DFT results

Compound & Symmetry & Theory & Spin magnetic moment μ$_S$ on the copper atom [Bohr magnetons] & experimental value \\
\hline
CuAl$_2$O$_4$ & Fd$\bar{3}$m & optB86b-vdW & 0.62 & - \\
Sr$_2$CuO$_2$Cl$_2$ & I4/mmm & revPBE+D3 & 0.00 & ordered moment 0.34 μB (for Cu, neutron diffraction) \\